DFT results

We ran HSE on monoclinic aluminum niobate [#12] and found that its calculated smallest direct gap is 5.37 eV.

When zinc-blende AlP [F-43m] (+2% uniaxial strain along [001]) is calculated with HSE06@PBE, the calculated electronic band gap is 2.2 eV. When unstrained AlP (F-43m) is measured, the band gap is 2.45 eV (300 K, indirect).

When CaLaCd2 [Fm-3m] is calculated with r²SCAN, the formation energy per atom is -0.4 eV/atom.

We ran r2SCAN+rVV10 on α-lanthanum metaborate and found that its calculated electronic band gap is 5.5 eV.

We ran r²SCAN on BaTl [#221] and found that its total magnetic moment per atom is 0.0 Bohr magnetons per atom.

We ran r2SCAN+U fit to orders, Monte Carlo on nickel orthoborate kotoite (transition: Néel) and found that its T_N (fit to magnetic configurations) is 25 K. Experiment gives it a Néel temperature of 46 K (by magnetisation measurements, on a single crystal).

We ran r²SCAN on YTiTaO$_{6}$ (yttrium titanium tantalate) [#8] and found that its modulus of rigidity (G) is 68 GPa and its elastic modulus is 176 GPa.

When D022 HfAl3 [I4/mmm] is calculated with r²SCAN, the cell volume per atom is 17 A^3/atom.